crystal & space group & case & measured & functional & remark & result \\
\hline
Ca2MgNpO6 & P21/c & - & - & r2SCAN+U & - & other spins edge below the valence band top 0.02 eV; other spins edge above the conduction band bottom 0.12 eV \\
cubic Co2 Fe1 Hf3 N1 & Fd-3m, No. 227 & - & - & r²SCAN & - & calculated band gap 0.0 eV \\
C13H16Ru & P-1 & at 2 GPa & - & r2SCAN+D3(BJ) & - & lowest optical phonon at the zone centre (negative if imaginary) 50.96 cm⁻¹ \\
tetragonal K1 O12 Pu3 Rb4 & I4/m, No. 87 & - & - & r2SCAN+U & - & energy above hull 0.0 meV/atom; density 6.46 g/cm³ \\
tetragonal La2 Rh1 Tl8 & P4/mmm, No. 123 & - & - & r²SCAN & - & mean Bader charge (La) 1.38 e; mean Bader charge (Rh) -0.51 e; mean Bader charge (Tl) -0.28 e \\
rhombohedral Ga1 Sb2 Te4 & R-3m, No. 166 & - & - & r2SCAN+rVV10 & - & bulk modulus 35 GPa \\
triclinic O11 Ti6 & P1, No. 1 & - & O11 Ti6 (P-1): volume = 10.57 Å³/atom (diffraction) & r2SCAN+U & - & volume 11 Å³ per atom \\
ReCl3 & R-3m & - & a = 10.27, c = 20.37 Å & revTPSS & it relaxed far from the starting structure & lattice constant a 10.230 Å; lattice constant c 27.907 Å \\
BaSe(100) with a HgCdTe$_2$(001) [zincblende (100)] overlayer & - & - & - & r2SCAN+rVV10 & - & work of separation 0.45 J/m²; shortest distance across 2.86 Å; interface dipole 0.97 eV \\
HfZr2Pd & P4/mmm & - & - & r²SCAN & - & elastic constant (C11) 199 GPa; elastic constant (C12) 69.7 GPa; elastic constant (C13) 108 GPa; elastic constant (C33) 133 GPa; elastic constant (C44) 72.0 GPa; elastic constant (C66) 45.0 GPa \\
tetragonal Br4 Li1 Na1 Rb2 & P4mm, No. 99 & - & - & PET-MAD-S 1.6 (machine-learned potential) & doubtful: the cell and its end members may not have kept one structure & energy of mixing from RbLiBr2 and RbNaBr2 in the P4/nmm structure 3.785 meV/atom \\
monoclinic Ga1 In6 & C2/m, No. 12 & - & - & r²SCAN & elastically unstable & elastic constant (C46) 5.7 GPa \\
cubic H6 Rb2 Si1 & Fm-3m, No. 225 & - & - & PBEsol & - & electron effective mass 0.43 electron masses \\
tetragonal Ba1 Hf2 Mg2 O7 & I4/mmm, No. 139 & - & - & r²SCAN & - & rms displacement at 298 K (O, c) 0.084 Å; rms displacement at 298 K (O, perpendicular to c) 0.078 Å \\
antifluorite magnesium silicide & - & copper replacing magnesium (CuMg), in the growth that favours it most & - & r2SCAN with HSE06 band edges & - & formation energy with Fermi level in mid gap 1.22 eV \\
tetragonal Ba3 Cu2 F2 O4 & I4/mmm, No. 139 & at 300 K & - & r²SCAN & - & lattice thermal conductivity within one 100 nm grain (a) 3.9 W/(m K); lattice thermal conductivity within one 100 nm grain (b) 3.9 W/(m K); lattice thermal conductivity within one 100 nm grain (c) 1.1 W/(m K) \\
YZr5N6 & C2/m & - & - & r²SCAN & - & resistivity times mean free path along worst axis 10.9 ×10⁻¹⁶ Ω m² \\
rhombohedral Br5 Li1 Na4 & R-3m, No. 166 & - & - & r2SCAN+rVV10 & - & energy above hull 7 meV/atom; cohesive energy 3.14 eV/atom; density 3.37 g/cm³ \\
Ba2BeNpSe5 & Cmc21 & - & - & r2SCAN+rVV10 & - & calculated least direct gap 1.15 eV; calculated band gap with spin-orbit coupling 0.95 eV \\
orthorhombic Ca6 Mg1 Zn5 & Cmmm, No. 65 & - & - & r²SCAN & - & width of hyperbolic range 0.00 eV; mean interband ε2 from 800 to 2500 nm 12 \\
β-C2S & P2$_1$/c, No. 14 & aluminum replacing silicon (AlSi) & - & r2SCAN with HSE06 band edges & - & emission width at 300 K (electron capture at charge 0) 0.82 eV \\
monoclinic Br8 Ca2 Na1 Pu1 & P2/m, No. 10 & - & - & r2SCAN+rVV10 shifted to the HSE06 gap & - & onset of direct absorption at 1 per μm 4.74 eV; calculated onset above band gap 1.36 eV; onset of direct absorption at 10 per μm 5.86 eV; direct absorption at 589 nm 0.00 per μm; efficiency of an ideal solar cell 0.5 μm thick by direct absorption 0.1 % \\
orthorhombic Mn1 Na1 S2 & Pmn2$_1$, No. 31 & - & - & r²SCAN & - & electron effective mass 1.00 electron masses \\
YAg2Au4Al & R-3m & - & - & r²SCAN & - & interband ε2 (3 eV) 6.7; interband ε2 (5 eV) 5.9 \\
rhombohedral Li1 O6 Sr3 Ta1 & R-3c, No. 167 & n-type carriers & - & r2SCAN+SOC & - & highest power factor over relaxation time (300 K) 17 ×10¹⁰ W/(m K² s); highest power factor over relaxation time (600 K) 29 ×10¹⁰ W/(m K² s); highest power factor over relaxation time (900 K) 32 ×10¹⁰ W/(m K² s) \\
tetragonal Al1 Fe2 Mn1 & I4mm, No. 107 & Co at infinite dilution & - & r²SCAN & it replaces Fe; with a chemical potential of -0.05 eV for the replaced atom & heat of solution from its element -0.19 eV \\
orthorhombic Au5 Ca3 Ga6 & Pmmn, No. 59 & - & - & r²SCAN & - & nearest neighbours (Au–Ga) 2.62 Å; nearest neighbours (Ca–Ga) 3.09 Å; nearest neighbours (Ca–Au) 3.10 Å \\
orthorhombic Cu1 Hf1 In1 Se3 & Cmcm, No. 63 & - & - & PET-OMAD-S (machine-learned potential) & - & shear modulus (Hill average) 22.44 GPa; Young's modulus (Hill average) 56.95 GPa; Poisson's ratio (Hill average) 0.269; longitudinal speed of sound in a polycrystal 3.084 km/s; transverse speed of sound in a polycrystal 1.733 km/s; elastic Debye temperature 204.9 K \\
tetragonal Bi2 Co1 Fe1 O6 & P4mm, No. 99 & - & - & r2SCAN+U & - & distance to the next valence band of its spin 0.00 eV \\
trigonal F6 Sr1 V2 & P-31m, No. 162 & - & - & r2SCAN+U & - & electron effective mass 0.57 electron masses \\
tetragonal Ag1 Cd1 Cu1 Si1 Te4 & I-4, No. 82 & - & - & r2SCAN+SOC & The undoped crystal's own electrons and holes change the coefficient by 10 μV/K or more up to 10¹⁸ per cm³ at 600 K and up to 10¹⁹ at 900 K, and the second set's often at heavier doping and lower temperature too. Those values, of which some even have their sign reversed, hang on the gap, and on giving electrons and holes the same relaxation time. r2SCAN usually makes a gap too narrow. HSE06 gives these bands a gap of 0.96 eV & undoped Seebeck coefficient with scattering by density of states (300 K) -830 μV/K; undoped Seebeck coefficient with scattering by density of states (600 K) -410 μV/K; undoped Seebeck coefficient with scattering by density of states (900 K) -272 μV/K \\
orthorhombic Mo1 Pt3 Si4 & Pnma, No. 62 & - & - & r²SCAN & - & bulk modulus 204 GPa \\